With PET-OMat-S (machine-learned potential), we obtain for rock-salt LaS (Fm-3m) a volume of 25.4 Å³/atom. Measurements on it find a volume of 24.24 Å³/atom (diffraction).
With PBE, we obtain for Ag3 Te2 Tl1 (Ama2) a volume of 27.9 Å³/atom.
Calculations on As1 Ga1 In1 Sb1 (P4mm) with PBEsol yield a volume of 25.2 Å³/atom.
Calculations on Cu1 Rh1 Zr4 (I422) with r2SCAN yield a volume of 19.3 Å³/atom.
Calculations on Bi1 Pt1 Se1 (P2_13) with PET-OMAD-S (machine-learned potential) yield a volume of 22.3 Å³/atom.
Calculations on F4 Ni1 Pb1 (C2/c) with r2SCAN+U yield a volume of 13.4 Å³/atom.
With PBEsol, we obtain for Cd2 Mg1 Te3 (I-4m2) a volume of 33.9 Å³/atom.
With r2SCAN, we obtain for Na1 Ni2 Sb2 Ta1 (I-42d) a volume of 18.3 Å³/atom.
With r2SCAN+D4, we obtain for paraelectric SbSI a volume of 30.6 Å³/atom. As measured, it has a volume of 29.73 Å³/atom (diffraction).
With PBE, we obtain for Fe1 Pt1 (Pm-3m) (remark: not the ground state) a volume of 14.3 Å³/atom. In the lab, Fe1 Pt1 (P4/mmm) shows a volume of 13.70 Å³/atom (diffraction).
Calculations on K1 O6 Sb1 W1 (F-43m) with r2SCAN yield a volume of 12.9 Å³/atom.
With r2SCAN, we obtain for H2 Tl2 Yb3 (I4/mmm) a volume of 20.5 Å³/atom.